With PBE+D3, we obtain for chalcopyrite CdSnAs2 a G_iso of 22.8 GPa, a polycrystalline Young's modulus E of 59.9 GPa, a polycrystalline Poisson's ratio ν of 0.312, a single-crystal elastic constant C11 of 72.6 GPa, a single-crystal elastic constant C12 of 43.5 GPa and a single-crystal elastic constant C13 of 43.6 GPa. In the lab, it shows a Young's modulus of 75 GPa.

With rVV10, we obtain for TiFe (Pm-3m) a G_iso of 101 GPa, a polycrystalline Young's modulus E of 258 GPa, a polycrystalline Poisson's ratio ν of 0.280, a single-crystal elastic constant C11 of 385 GPa, a single-crystal elastic constant C12 of 100 GPa and a single-crystal elastic constant C13 of 100 GPa. In the lab, it shows a C11 of 310 GPa (B2 (CsCl type), ultrasonic resonance and velocity) and a C12 of 86 GPa (B2 (CsCl type), ultrasonic resonance and velocity).

Calculations on ZnAl2O4 spinel (Fd-3m) with PBE+D3 yield a G_iso of 102 GPa, a polycrystalline Young's modulus E of 261 GPa, a polycrystalline Poisson's ratio ν of 0.279, a single-crystal elastic constant C11 of 282 GPa, a single-crystal elastic constant C12 of 154 GPa and a single-crystal elastic constant C13 of 154 GPa. In the lab, it shows a shear modulus of 95.1 GPa (gahnite, Voigt-Reuss-Hill average, Brillouin scattering), a Young's modulus of 282 GPa (polycrystal), a C11 of 295 GPa (spinel, single crystal, 298 K, Brillouin scattering) and a C12 of 163 GPa (spinel, single crystal, 298 K, Brillouin scattering).

Calculations on hexagonal close-packed Tc with DFT-r2SCAN yield a G_iso of 132 GPa, a polycrystalline Young's modulus E of 347 GPa, a polycrystalline Poisson's ratio ν of 0.318, a single-crystal elastic constant C11 of 508 GPa, a single-crystal elastic constant C12 of 253 GPa and a single-crystal elastic constant C13 of 192 GPa. When it is measured, the shear modulus is 123 GPa (hcp, polycrystal, 298 K), the Young's modulus is 318 GPa (hcp, polycrystal, 298 K) and the Poisson's ratio is 0.31 (hcp).

With B3LYP, we obtain for FeAl2O4 spinel a G_iso of 87.9 GPa, a polycrystalline Young's modulus E of 230 GPa, a polycrystalline Poisson's ratio ν of 0.307, a single-crystal elastic constant C11 of 267 GPa, a single-crystal elastic constant C12 of 164 GPa and a single-crystal elastic constant C13 of 164 GPa. As measured, it has a shear modulus of 84 GPa (hercynite spinel), a Poisson's ratio of 0.324 (spinel, 298 K, Hill average from single-crystal constants, ultrasonic pulse), a C11 of 266 GPa (hercynite, spinel, single crystal, 298 K) and a C12 of 182.5 GPa (hercynite, spinel, single crystal, 298 K).

Calculations on η-TiNi3 (P63/mmc) with revPBE yield a G_iso of 94.4 GPa, a polycrystalline Young's modulus E of 241 GPa, a polycrystalline Poisson's ratio ν of 0.278, a single-crystal elastic constant C11 of 318 GPa, a single-crystal elastic constant C12 of 123 GPa and a single-crystal elastic constant C13 of 102 GPa.

Calculations on h-HoMnO3 with optB88-vdW yield a G_iso of 73.6 GPa, a polycrystalline Young's modulus E of 192 GPa, a polycrystalline Poisson's ratio ν of 0.305, a single-crystal elastic constant C11 of 222 GPa, a single-crystal elastic constant C12 of 110 GPa and a single-crystal elastic constant C13 of 128 GPa.

With DFT-r2SCAN, we obtain for scheelite-type CaWO4 a G_iso of 38.4 GPa, a polycrystalline Young's modulus E of 100 GPa, a polycrystalline Poisson's ratio ν of 0.303, a single-crystal elastic constant C11 of 153 GPa, a single-crystal elastic constant C12 of 66.9 GPa and a single-crystal elastic constant C13 of 48.3 GPa. When it is measured, the shear modulus is 37.23 GPa (tetragonal, 293 K, Hill average of single-crystal elastic constants), the Young's modulus is 96 GPa, the Poisson's ratio is 0.31 (tetragonal, 293 K, Hill average of measured adiabatic single-crystal elastic constants), the C11 is 143 GPa (single crystal, 293 K), the C12 is 65.2 GPa (1.5 K, ultrasound velocities) and the C13 is 50.4 GPa (single crystal, 293 K).

Calculations on alpha-SnSe (Pnma) with DFT-PBE yield a G_iso of 14.6 GPa, a polycrystalline Young's modulus E of 36.2 GPa, a polycrystalline Poisson's ratio ν of 0.239, a single-crystal elastic constant C11 of 39.5 GPa, a single-crystal elastic constant C12 of 6.8 GPa and a single-crystal elastic constant C13 of 11.4 GPa. In experiments on it, the shear modulus is 16 GPa (α), the Young's modulus is 26.4 GPa (ultrasonic pulse echo) and the Poisson's ratio is 0.22 (α).

With r2SCAN0, we obtain for ZnO a G_iso of 46.8 GPa, a polycrystalline Young's modulus E of 128 GPa, a polycrystalline Poisson's ratio ν of 0.366, a single-crystal elastic constant C11 of 227 GPa, a single-crystal elastic constant C12 of 136 GPa and a single-crystal elastic constant C13 of 119 GPa. When ZnO (P63mc) is measured, the shear modulus is 47 GPa, the Young's modulus is 129 GPa (approximate, value used for microwire), the Poisson's ratio is 0.348 (ceramic, 298 K, 1.8% porosity), the C11 is 209.7 GPa (single crystal, 300 K), the C12 is 120 GPa (zincite, single crystal, 298 K) and the C13 is 105 GPa (wurtzite).

With optB88-vdW, we obtain for CaMgSi2O6 diopside a G_iso of 70.3 GPa, a polycrystalline Young's modulus E of 175 GPa, a polycrystalline Poisson's ratio ν of 0.242, a single-crystal elastic constant C11 of 210 GPa, a single-crystal elastic constant C12 of 74.3 GPa and a single-crystal elastic constant C13 of 58.5 GPa. As measured, it has a shear modulus of 73 GPa (powder, ultrasonic interferometry), a Young's modulus of 170 GPa (diopside, sintered bioceramic) and a Poisson's ratio of 0.26 (diopside, polycrystal, quasi-isotropic average).

With RPBE, we obtain for chalcopyrite ZnGeAs2 (I-42d) a G_iso of 35.6 GPa, a polycrystalline Young's modulus E of 87.5 GPa, a polycrystalline Poisson's ratio ν of 0.229, a single-crystal elastic constant C11 of 86.9 GPa, a single-crystal elastic constant C12 of 36.6 GPa and a single-crystal elastic constant C13 of 37.5 GPa.